Calculated properties

* LiAlC [Pnma, No. 62]: HSE06 calculated minimum direct band gap 1.66 eV
* CuF₃ [R3̄c, No. 167]: HSE06 calculated minimum direct band gap 3.83 eV
* TlCuSe [P4/nmm, No. 129]: HSE06 calculated minimum direct band gap 1.42 eV
* PbCoF8 [Cmmm]: r2SCAN+U calculated minimum direct band gap 1.19 eV
* FePO₄ [C2, No. 5]: HSE06 calculated minimum direct band gap 4.28 eV
* Mg2VO3 [C2/m]: r2SCAN+U calculated minimum direct band gap 2.70 eV
* Cs₃YF₆ [Fm3̄m, No. 225]: HSE06 calculated minimum direct band gap 7.88 eV
* kalsilite (KAlSiO₄) [P6₃, No. 173]: r2SCAN0 calculated minimum direct band gap 7.54 eV, crystallographic density D_x 2.64 g/cm³, energy above the convex hull of competing phases -54 meV/atom; vs experimental value: density 2.6 g/cm³ (kalsilite)
* CsRbTc2I6 [Fm-3m]: HSE06 calculated minimum direct band gap 2.31 eV
* pyrite-type PtSb₂: HSE06 calculated minimum direct band gap 0.32 eV; vs experimental value: smallest direct gap 0.4 eV
* MgCl2 [P-31m]: r2SCANh calculated minimum direct band gap 6.12 eV, crystallographic density D_x 2.49 g/cm³; vs experimental value: MgCl2 (R-3m): band gap 9.2 eV; MgCl2 (rhombohedral, R-3m): density 2.32 g/cm³
* KI₃Br₃ [P1, No. 1]: HSE06 calculated minimum direct band gap 2.41 eV
* FeAsTe [P2₁/c, No. 14]: HSE06 calculated minimum direct band gap 1.61 eV
* CuRhO₂ [P6₃/mmc, No. 194]: HSE06 calculated minimum direct band gap 3.00 eV
* Tl₂Ag₂SnTe₄ [C222, No. 21]: HSE06 calculated minimum direct band gap 0.44 eV
* As₂TeSe₂ [C2, No. 5]: HSE06 calculated minimum direct band gap 1.44 eV
* BaGa₂SnSe₆ [P1, No. 1]: HSE06 calculated minimum direct band gap 2.53 eV; vs experimental value: BaGa2SnSe6 (trigonal, R3): band gap 1.95 eV
* LuAgF₄ [Cm, No. 8]: HSE06 calculated minimum direct band gap 4.46 eV, crystallographic density D_x 7.77 g/cm³
* CsLiBr2 [P4/nmm]: HSE06 calculated minimum direct band gap 5.63 eV, crystallographic density D_x 3.67 g/cm³, energy above the convex hull of competing phases 7 meV/atom
* As₈S₁₄ [P1̄, No. 2]: r2SCAN+D4 calculated minimum direct band gap 1.41 eV
* Si₇H₁₀ [R3, No. 146]: HSE06 calculated minimum direct band gap 3.95 eV
* NbON [Pca2₁, No. 29]: optB86b-vdW calculated minimum direct band gap 1.40 eV; vs experimental value: NbON (P21/c): band gap 2.1 eV (film)
* Ca(BH₄)₂ [P3₁21, No. 152]: HSE06 calculated minimum direct band gap 7.83 eV, crystallographic density D_x 0.87 g/cm³, energy above the convex hull of competing phases 13 meV/atom; vs experimental value: Ca(BH4)2 (phase not stated): density 1.069 g/cm³
* Ba₂AsI₂ [C2/m, No. 12]: HSE06 calculated minimum direct band gap 1.45 eV